[r2SCAN] Li2 P1 S1 Sc1 (space group P-3m1, No. 164): bulk modulus B = 62 GPa
[PET-OMAD-S (machine-learned potential)] Au2 Hf1 Zn1 (space group Fm-3m, No. 225): lowest zone-centre optic mode frequency (negative when imaginary) = 85.27 1/cm
[r2SCAN] H6 Lu1 O6 P3 (space group R-3, No. 148): net magnetic moment μ = 0.00 μB/atom
[LDA] Al1 Cu1 Mo1 W1 (space group F-43m, No. 216): heat of formation = 0.17 eV per atom
[r2SCAN] Ba1 H3 Pd1 (space group P63/mmc, No. 194): heat of formation = -0.43 eV per atom
[r2SCAN] Ba1 K1 O4 Ru1 (space group P4/nmm, No. 129): density ρ = 5.44 g/cc, E_hull (compound itself excluded from the hull) = 18 meV per atom, cohesive energy = 4.84 eV per atom
[WC] Hg1 Pb2 Te3 (space group P-3m1, No. 164): lowest zone-centre optic mode frequency (negative when imaginary) = 44.85 1/cm
[PBE] Be2 F7 Ga1 (space group P21, No. 4): net magnetic moment μ = 0.00 μB/atom
[PBEsol] D022 NbAl3 (space group I4/mmm), -1% uniaxial strain along [110]: V/N = 15.5 Å³ per atom
[r2SCAN+rVV10] I4 La4 O4 Te3 (space group P2, No. 3): bulk modulus B = 21 GPa
[HSE06@PBE] La1 Lu1 O3 (space group P3m1, No. 156): calculated band gap = 6.07 eV; vs expt.: La1 Lu1 O3 (Pnma): optical gap 5.6 eV (at an unstated temperature, on a single crystal)
[r2SCAN+rVV10] Cs2MgBr4 (space group Pnma): heat of formation = -1.93 eV per atom
[PBE] Ag1 F4 Mn1 (space group P-1, No. 2): density ρ = 4.21 g/cc, E_hull (compound itself excluded from the hull) = 22 meV per atom, cohesive energy = 3.80 eV per atom
[r2SCAN+U] Cs2 F2 Fe1 O4 S1 (space group P-1, No. 2) (remark: the magnetic order is undecided): net magnetic moment μ = 0.00 μB/atom
[r2SCAN+rVV10] Ba2 C6 Cs2 Mg3 O18(0001) surface (space group R-3, No. 148): surface ionisation potential from a semi-local functional = 2.52 eV, surface semi-local DFT electron affinity (EA) = -1.68 eV
[r2SCAN+rVV10] Po2 Ru1 (space group Pbcn, No. 60): net magnetic moment μ = 0.00 μB/atom
[r2SCAN] Al2 Pt1 Si1 Sr1 (space group I4mm, No. 107): calculated band gap = 0.00 eV
[PBEsol] WC-type TaC (space group P-6m2): near-Fermi-level density of states (DOS, window half-width ≈ 0.2 eV) = 0.809 states/eV per atom, average Fermi velocity = 3.757 10⁵ m/s, Voigt–Reuss–Hill shear modulus = 145.8 GPa, E_Hill = 378.3 GPa, C11 = 535.6 GPa, C12 = 184.1 GPa; vs expt.: TaC (B1, Fm-3m): shear modulus 220 GPa (300 K); TaC (Fm-3m): Young's modulus 560 GPa
[r2SCAN] Mn4Rh3Au (space group I4/mmm): density ρ = 10.54 g/cc, cohesive energy = 4.51 eV per atom, electronic density of states at the Fermi level N(EF) = 0.61 per eV per atom
[LDA] A7 P (space group R-3m) (remark: doubtful: differences from other cells or methods may come from unequal k-meshes, smearings or other settings): Voigt–Reuss–Hill shear modulus = 74.80 GPa, E_Hill = 165.1 GPa, C11 = 201.9 GPa, C12 = 54.97 GPa, C13 = 17.77 GPa, C33 = 95.26 GPa; vs expt.: P (white, I-43m): shear modulus 1.77 GPa, Young's modulus 4.61 GPa
[r2SCAN] NbGeSb (space group P4/nmm): solar absorptivity of a planar surface = 51 %, plasmonic quality factor −ε1/ε2 at 300 nm = 0.00, R(300 nm) = 53 %, T_vis (daylight, 10 nm thick film) = 18 %
[PBE] Ti (space group Cmmm), Hf substituting for Ti (14-fold site), under +3% of biaxial strain in the (10-10) plane, 4.17% Hf: lattice parameter a = 4.717 Å, lattice parameter b = 7.831 Å, cell parameter along the c axis = 2.916 Å, avg. dopant–NN distance (14 neighbors) = 3.048 Å, ΔV/V (per-atom volumes) = 0.681 %
[r2SCAN+D4] Al1 Cl1 I2 (space group Cmc21, No. 36): net magnetic moment μ = 0.00 μB/atom
[derived from the RPA on formation and cohesion (on PBEsol's orbitals)] Be2 N3 P1 (space group Imm2, No. 44): RPA formation energy per N atom = -2.12 eV